DFT results

When zircon-type YAsO4 (I41/amd) is calculated with r2SCAN0, the lattice constant a is 7.027 Å and the c lattice constant is 6.264 Å. As measured, it has a = 7.046, c = 6.289 Å (single crystal, single-crystal X-ray diffraction).

When Ba3ClInS4 (I4/mcm, No. 140) is calculated with PBEsol, the lattice constant a is 8.254 Å and the c lattice constant is 14.326 Å. As measured, it has a = 8.361, c = 14.381 Å (296 K, diffraction).

We ran r2SCAN+rVV10 on WMo3Se7Te (Pm) and found that its lattice constant a is 5.768 Å, its unit cell dimension b is 3.332 Å and its c lattice constant is 13.31 Å.

We ran r2SCAN+rVV10 on orthorhombic GeTe (at 2 GPa) and found that its lattice constant a is 11.75 Å, its unit cell dimension b is 4.154 Å, its c lattice constant is 4.154 Å, its density is 6.561 g cm⁻³, its ⟨d_NN⟩ is 2.937 Å and its shortest center-to-vertex distance in the Ge coordination polyhedron is 2.937 Å. In experiments on GeTe (rhombohedral, low-temperature, R3m) at ambient pressure, the density is 6.2 g/cm³ (experimental density).